Computed values

We ran r²SCAN on Lu5IrTl2 [I4/mcm] and found that its formation energy from the elements is -0.55 eV/atom.
When rock-salt cadmium oxide (under 4 GPa) is calculated with r²SCAN, the volume is 12.8 A^3/atom. As measured, CdO (Fm-3m) at ambient pressure has a volume of 12.94 Å³/atom (diffraction).
When Ag2FeGaS4 [I-4] is calculated with HSE, the calculated energy band gap is 1.91 eV.
When TaP (tantalum phosphide) [P-6m2, #187] (constrained to the MoP lattice) is calculated with vdW-DF-C09, the DOS within ~0.2 eV of E_F is 0.153 states/eV per atom and the average Fermi velocity is 4.510 10⁵ m/s.